{"formula": "MoAlO3", "sg": "C2/c", "xc": "Boltzmann equation in r²SCAN+U", "remark": "without scattering by spins", "lattice thermal conductivity anisotropy κ_max/κ_min at 300 K (r2SCAN+U, BTE)": 1.17, "κ_lat along the lowest-conductivity axis (T = 300 K, BTE, r²SCAN+U) [W m-1 K-1]": 20.60, "κl,avg at T = 300 K from r²SCAN+U [W m-1 K-1]": 21.75}
{"formula": "Zr2Hf", "sg": "P6/mmm", "case": "(0001)-plane biaxial strain: -1.5%, cell clamped out of plane", "xc": "r²SCAN", "wavenumber of the lowest-lying optical phonon at the Brillouin zone centre (negative if imaginary) [cm-1]": 102.0}
{"formula": "La3WO6Cl3", "sg": "P63/m", "case": "at 600 K", "xc": "r²SCAN", "wavenumber below which vibrational modes carry 50% of the heat current [cm-1]": 52, "wavenumber below which vibrational modes carry 90% of the heat current [cm-1]": 353}
{"formula": "4H-SiC/a-Si0.7Nb0.3O2.15 interface", "xc": "r²SCAN with hybrid band edges", "remark": "a learned potential made the glass; this method failed a lab check: barrier for electrons", "conduction band offset (CBO, the insulator minus the semiconductor) [eV]": 1.099}
{"formula": "Mg3Ag2Al", "sg": "Fd-3m", "xc": "r²SCAN", "absorption cross section per particle volume (C_abs/V) for a small sphere immersed in water, 400 to 700 nm [μm²/μm³]": 9.8, "absorption cross section per particle volume (C_abs/V) for a small sphere immersed in water, 700 to 1350 nm [μm²/μm³]": 2.3}
{"formula": "Mn4CrO8", "sg": "C2/m", "xc": "r²SCAN+U", "minimum Mn–O interatomic distance [Å]": 1.91, "minimum Cr–O interatomic distance [Å]": 1.98}
{"formula": "Np2LiRbSe4", "sg": "Cmcm", "xc": "r²SCAN+rVV10", "ΔEf [eV/atom]": -1.8}
{"formula": "ThMn2Al3", "sg": "P6/mmm", "xc": "r²SCAN", "mass density [g/cm^3]": 6.44, "energy relative to the most stable decomposition products [meV per atom]": -35, "cohesive energy per atom [eV/atom]": 4.27, "total density of states (TDOS) at EF [per eV per atom]": 0.50}
{"formula": "GaTe (gallium telluride)", "sg": "R-3m", "xc": "r²SCAN+SOC", "remark": "The undoped crystal's own electrons and holes change the coefficient by 10 μV/K or more up to 10¹⁸ per cm³ at 600 K and up to 10¹⁹ at 900 K, and the second set's often at heavier doping and lower temperature too. Those values, of which some even have their sign reversed, hang on the gap, and on giving electrons and holes the same relaxation time. r2SCAN usually makes a gap too narrow. HSE06 gives these bands a gap of 0.69 eV", "σ/τ at zero doping and T = 300 K [×10¹⁸ per Ω m s]": 0.0016, "σ/τ at zero doping and T = 600 K [×10¹⁸ per Ω m s]": 0.14, "σ/τ at zero doping and T = 900 K [×10¹⁸ per Ω m s]": 0.76}
{"formula": "BaCO3 (barium carbonate)", "sg": "C2/c", "xc": "r²SCAN", "mean on-site force constant Φii of Ba [N/m]": 98, "mean on-site force constant Φii of C [N/m]": 877, "mean on-site force constant Φii of O [N/m]": 367}
{"formula": "Bi5O7(NO3) (pentabismuth heptaoxide nitrate)", "sg": "P21/c", "case": "Sn-for-Bi substitution (SnBi), position 4e, fractional coordinates 0.3, 0.56, 0.41, with the crystal's decomposition phases as atomic reservoirs", "xc": "r²SCAN with HSE06 band edges", "midgap formation energy [eV]": 2.52}
{"formula": "CuNi3La2Sb4", "sg": "P-4m2", "xc": "r²SCAN", "unsigned quadrupole coupling constant (QCC) of Cu [MHz]": 4.32, "highest NQR transition frequency for Cu [MHz]": 2.16}
{"formula": "AlBa3P3", "sg": "Cmce", "xc": "HSE06+SOC", "undoped a-axis Seebeck coefficient at 900 K [uV/K]": -593, "intrinsic Scc(900 K) [uV/K]": -333}
{"formula": "V7Os", "sg": "I4/mmm", "case": "189Os Mössbauer spectrum", "xc": "r²SCAN", "Os Mössbauer isomer shift with respect to the ¹⁸⁹Ir source [mm/s]": -1.88}
{"formula": "CuYCaTeS2", "sg": "Cmcm", "xc": "r²SCAN", "Vzz at the Cu nucleus [×10²¹ V/m²]": 2.75, "(Vxx − Vyy)/Vzz at the Cu site": 0.32, "unsigned quadrupole coupling constant (QCC) of Cu [MHz]": 14.6, "highest NQR transition frequency for Cu [MHz]": 7.44, "Vzz at the Te nucleus [×10²¹ V/m²]": 9.77, "(Vxx − Vyy)/Vzz at the Te site": 0.70}
{"formula": "Ba3V2O18P4", "sg": "P-1", "case": "F-for-O substitution (F_O), on the 2i (0.27, 0.69, 0.98) site", "xc": "r²SCAN with HSE06 band edges", "remark": "further charges may be stable", "unpaired electron number in the q = +1 state": 0.00, "unpaired electron number in the q = 0 state": 1}
{"formula": "Mn6Co5Ge", "sg": "Cmmm", "xc": "r²SCAN", "modulus of rigidity (G) [GPa]": 100, "Young's modulus E [GPa]": 227, "Poisson's coefficient ν": 0.14, "mass density [g/cm^3]": 7.96, "bulk modulus B [GPa]": 103, "universal anisotropic index": 0.89}
{"formula": "Cd3MgTe4", "sg": "Amm2", "case": "valence-band holes", "xc": "HSE06+SOC", "thermopower at 300 K for a doping level of 1e+18 cm⁻³ [uV/K]": 478, "thermopower at 300 K for a doping level of 1e+19 cm⁻³ [uV/K]": 285, "thermopower at 300 K for a doping level of 1e+20 cm⁻³ [uV/K]": 118, "thermopower at 300 K for a doping level of 1e+21 cm⁻³ [uV/K]": 31}
{"formula": "Ca4Tl3O9", "sg": "C2/m", "xc": "r²SCAN", "modulus of rigidity (G) [GPa]": 40, "Young's modulus E [GPa]": 108}
{"formula": "Hf4In2BN", "sg": "P-3m1", "xc": "r²SCAN", "modulus of rigidity (G) [GPa]": 87.4, "Young's modulus E [GPa]": 214, "Poisson's coefficient ν": 0.22, "mass density [g/cm^3]": 11.3, "bulk modulus B [GPa]": 130, "universal anisotropic index": 0.00}
{"formula": "CrCu2S4", "sg": "I-42m", "case": "T = 300 K", "xc": "r²SCAN+rVV10", "lattice heat conductivity [W m-1 K-1]": 8.6, "isotopically pure lattice thermal conductivity [W m-1 K-1]": 8.7, "phonon thermal conductivity κph in grains of size 100 nm [W m-1 K-1]": 5.3, "lattice thermal diffusivity [mm²/s]": 4.6, "ρc_v [MJ/(m³ K)]": 1.86, "heat-capacity-weighted relative anharmonic linewidth (% of phonon frequency)": 1.3}
{"formula": "Bi/BAs(001) interface", "xc": "r²SCAN", "interface energy [J/m^2]": 0.67}
{"formula": "AgRu", "sg": "Pmma", "xc": "PBEsol", "electronic density of states near the Fermi level (within about 0.2 eV) [states/eV per atom]": 1.038, "average band velocity magnitude at EF [10⁵ m/s]": 2.949, "directionally averaged bare plasma frequency [eV]": 4.895, "direction-averaged resistivity scaling figure of merit (ρ0λ) [10⁻¹⁶ Ω m²]": 9.209}
{"formula": "Cu3PdCa2Ge4", "sg": "P-4m2", "xc": "r²SCAN", "unscreened free-electron (Drude) plasma energy [eV]": 5.65, "minimum unscreened ħω_p over polarizations [eV]": 4.34, "lowest plasmon energy [eV]": 14.67, "−ε1/ε2 at 633 nm": 1.3, "solar absorptance αs (opaque) [%]": 31, "daylight transmittance of a 10 nm film [%]": 44}
{"formula": "TlPt2Se3", "sg": "P-3m1", "xc": "r²SCAN+SOC", "hole-band spin splitting [meV]": 0.00, "valence-band spin-splitting constant [eV Å]": 0.00, "SOC-induced conduction-band spin splitting [meV]": 0.00, "linear spin-splitting coefficient of the conduction band [eV Å]": 0.00}
{"formula": "AuCa2O2Cl", "sg": "R-3m", "case": "(0001) in-plane biaxial strain of -1%", "xc": "r²SCAN", "calculated Eg [eV]": 3.4}
{"formula": "La3ZnAlS7", "sg": "P63", "xc": "r²SCAN", "mass density [g/cm^3]": 4.35, "energy relative to the most stable decomposition products [meV per atom]": 7, "cohesive energy per atom [eV/atom]": 5.15}
{"formula": "Cu3TiTe2S2", "sg": "Cmm2", "xc": "r²SCAN", "3d-projected local density of states at the Fermi level per eV per copper atom": 0.41, "3d-projected local density of states at the Fermi level per eV per titanium atom": 0.36, "5s-projected local density of states at the Fermi level per eV per tellurium atom": 0.004, "5p-projected local density of states at the Fermi level per eV per tellurium atom": 0.76, "3p-projected local density of states at the Fermi level per eV per sulfur atom": 0.34}
{"formula": "Al2Ga2MgLa", "sg": "P-3m1", "xc": "r²SCAN", "DOS at EF [per eV per atom]": 0.32}
{"formula": "TlScS2O8", "sg": "P-3m1", "xc": "r²SCAN", "V/N [Å³ per atom]": 16}
{"formula": "LaO (lanthanum monoxide)", "sg": "I-43m", "xc": "r²SCAN+rVV10", "remark": "metallic, and in good metals electrons carry most of the heat", "B/G": 3.17, "longitudinal sound velocity vL [km/s]": 4.70, "shear wave velocity [km/s]": 2.22, "Debye velocity [km/s]": 2.49, "Debye temperature θD [K]": 251, "minimum phonon thermal conductivity [W m-1 K-1]": 0.58, "measured": "LaO (Fm-3m): Debye temperature 305 K (polycrystal, calorimetric, normal-state heat capacity)"}
{"formula": "NiMn5(PO4)6", "sg": "R3", "xc": "r²SCAN+U shifted to the HSE06 gap", "no(589 nm)": 2.13, "refractive index n in the crystallographic c direction at λ = 589 nm": 2.15}